{"compound": "tetragonal intermetallic RhPtNiAl3", "space_group": "P4mm, tetragonal", "method": "r²SCAN", "volume [Å³/atom]": 13.1}
{"compound": "hexagonal PbNbS2 (lead niobium sulfide)", "space_group": "P-6m2, hexagonal", "method": "r²SCAN", "volume [Å³/atom]": 21.5}
{"compound": "tetragonal KNa2BP2", "space_group": "I4/mmm, tetragonal", "method": "r²SCAN+rVV10", "volume [Å³/atom]": 25.3}
{"compound": "hexagonal intermetallic SrGa2", "space_group": "P6/mmm, hexagonal", "method": "PBEsol", "volume [Å³/atom]": 25.0}
{"compound": "rhombohedral Sc2Ti2B5C", "space_group": "R-3m, rhombohedral", "method": "r²SCAN", "volume [Å³/atom]": 10.4}
{"compound": "zinc-blende ZnO", "system": "at 12 GPa", "method": "r²SCAN", "volume [Å³/atom]": 11.1, "experimental value": "ZnO (P63mc) at ambient pressure: volume = 11.90 Å³/atom (298 K, diffraction)"}
{"compound": "hexagonal KSnAs (potassium tin arsenide)", "space_group": "P6_3mc, hexagonal", "method": "LDA", "volume [Å³/atom]": 29.4, "experimental value": "volume = 31.21 Å³/atom (diffraction)"}
{"compound": "hexagonal LuBiF6 (lutetium bismuth fluoride)", "space_group": "P-6, hexagonal", "method": "r²SCAN", "volume [Å³/atom]": 13.9}